Computed values

La9Y2Sc (P4/mmm, tetragonal)
functional: DFT-r2SCAN
convex hull distance ΔE_hull: 9 meV/atom
cohesive energy (E_coh): 3.96 eV/atom
total DOS at the Fermi energy: 0.86 per eV per atom
Sommerfeld parameter γ from the bare DOS at EF: 24.2 mJ/(mol K²)
mass density: 5.55 g/cm^3

Ti2Co (Fd-3m, cubic)
functional: DFT-r2SCAN
convex hull distance ΔE_hull: 65 meV/atom
cohesive energy (E_coh): 4.91 eV/atom
total DOS at the Fermi energy: 0.93 per eV per atom
Sommerfeld parameter γ from the bare DOS at EF: 6.60 mJ/(mol K²)
mass density: 5.86 g/cm^3
experiment: Sommerfeld coefficient = 5.85 mJ/(mol K²) (by heat capacity, on a single crystal)

Tl3NpSn2S6 (C2/m, monoclinic)
functional: r2SCAN+rVV10
convex hull distance ΔE_hull: 44 meV/atom
cohesive energy (E_coh): 3.92 eV/atom
total DOS at the Fermi energy: 0.40 per eV per atom
Sommerfeld parameter γ from the bare DOS at EF: 11.3 mJ/(mol K²)
mass density: 6.80 g/cm^3
energy of formation including the spin-orbit interaction: -0.768 eV/atom

MnPd14Zn (Amm2, orthorhombic)
functional: DFT-r2SCAN
convex hull distance ΔE_hull: 34 meV/atom
cohesive energy (E_coh): 4.04 eV/atom
total DOS at the Fermi energy: 1.06 per eV per atom
Sommerfeld parameter γ from the bare DOS at EF: 40.0 mJ/(mol K²)
mass density: 11.25 g/cm^3

Sc4CoRu2Ga (R-3m)
functional: DFT-r2SCAN
convex hull distance ΔE_hull: 30 meV/atom
cohesive energy (E_coh): 5.09 eV/atom
total DOS at the Fermi energy: 0.53 per eV per atom
Sommerfeld parameter γ from the bare DOS at EF: 9.92 mJ/(mol K²)
mass density: 6.35 g/cm^3

Ca3Ag3Zn8 (Immm, orthorhombic)
functional: DFT-r2SCAN
convex hull distance ΔE_hull: 12 meV/atom
cohesive energy (E_coh): 2.16 eV/atom
total DOS at the Fermi energy: 0.39 per eV per atom
Sommerfeld parameter γ from the bare DOS at EF: 12.9 mJ/(mol K²)
mass density: 6.08 g/cm^3

Mg2ZrPt5 (I4/mmm, tetragonal)
functional: DFT-r2SCAN
convex hull distance ΔE_hull: 48 meV/atom
cohesive energy (E_coh): 5.66 eV/atom
total DOS at the Fermi energy: 0.33 per eV per atom
Sommerfeld parameter γ from the bare DOS at EF: 6.24 mJ/(mol K²)
mass density: 14.58 g/cm^3
energy of formation including the spin-orbit interaction: -0.933 eV/atom

Hf3TiFe4 (P4/mmm, tetragonal)
functional: DFT-r2SCAN
convex hull distance ΔE_hull: 72 meV/atom
cohesive energy (E_coh): 5.43 eV/atom
total DOS at the Fermi energy: 0.23 per eV per atom
Sommerfeld parameter γ from the bare DOS at EF: 4.24 mJ/(mol K²)
mass density: 11.37 g/cm^3
energy of formation including the spin-orbit interaction: -0.140 eV/atom

Ca2Au4Al5 (Fmmm)
functional: DFT-r2SCAN
convex hull distance ΔE_hull: 79 meV/atom
cohesive energy (E_coh): 3.84 eV/atom
total DOS at the Fermi energy: 0.27 per eV per atom
Sommerfeld parameter γ from the bare DOS at EF: 6.9 mJ/(mol K²)
mass density: 7.61 g/cm^3
energy of formation including the spin-orbit interaction: -0.608 eV/atom

Pt2AuIn2 (Immm, orthorhombic)
functional: DFT-r2SCAN
convex hull distance ΔE_hull: 104 meV/atom
cohesive energy (E_coh): 4.31 eV/atom
total DOS at the Fermi energy: 0.34 per eV per atom
Sommerfeld parameter γ from the bare DOS at EF: 4.00 mJ/(mol K²)
mass density: 14.45 g/cm^3
energy of formation including the spin-orbit interaction: -0.368 eV/atom

Li2Mg2NiIrSn2 (P-4m2, tetragonal)
functional: DFT-r2SCAN
convex hull distance ΔE_hull: 4 meV/atom
cohesive energy (E_coh): 3.52 eV/atom
total DOS at the Fermi energy: 0.36 per eV per atom
Sommerfeld parameter γ from the bare DOS at EF: 6.80 mJ/(mol K²)
mass density: 7.24 g/cm^3
energy of formation including the spin-orbit interaction: -0.401 eV/atom

Zr2TcRu (Fm-3m, cubic)
functional: DFT-r2SCAN
convex hull distance ΔE_hull: 0.0 meV/atom
cohesive energy (E_coh): 6.58 eV/atom
total DOS at the Fermi energy: 0.41 per eV per atom
Sommerfeld parameter γ from the bare DOS at EF: 3.88 mJ/(mol K²)
mass density: 9.10 g/cm^3

SrAg3Al2 (Pnma, orthorhombic)
functional: DFT-r2SCAN
convex hull distance ΔE_hull: 1 meV/atom
cohesive energy (E_coh): 3.21 eV/atom
total DOS at the Fermi energy: 0.43 per eV per atom
Sommerfeld parameter γ from the bare DOS at EF: 6.12 mJ/(mol K²)
mass density: 5.99 g/cm^3

Y2Fe3Co (R-3m)
functional: DFT-r2SCAN
convex hull distance ΔE_hull: 41 meV/atom
cohesive energy (E_coh): 4.54 eV/atom
total DOS at the Fermi energy: 0.29 per eV per atom
Sommerfeld parameter γ from the bare DOS at EF: 4.08 mJ/(mol K²)
mass density: 6.81 g/cm^3

La4Ir2Sn3Ge2 (C2/m, monoclinic)
functional: DFT-r2SCAN
convex hull distance ΔE_hull: 54 meV/atom
cohesive energy (E_coh): 5.17 eV/atom
total DOS at the Fermi energy: 0.60 per eV per atom
Sommerfeld parameter γ from the bare DOS at EF: 15.5 mJ/(mol K²)
mass density: 8.46 g/cm^3
energy of formation including the spin-orbit interaction: -0.847 eV/atom

CaAu2Zn3 (P6/mmm, hexagonal)
functional: DFT-r2SCAN
convex hull distance ΔE_hull: 30 meV/atom
cohesive energy (E_coh): 2.68 eV/atom
total DOS at the Fermi energy: 0.37 per eV per atom
Sommerfeld parameter γ from the bare DOS at EF: 5.16 mJ/(mol K²)
mass density: 9.28 g/cm^3
energy of formation including the spin-orbit interaction: -0.467 eV/atom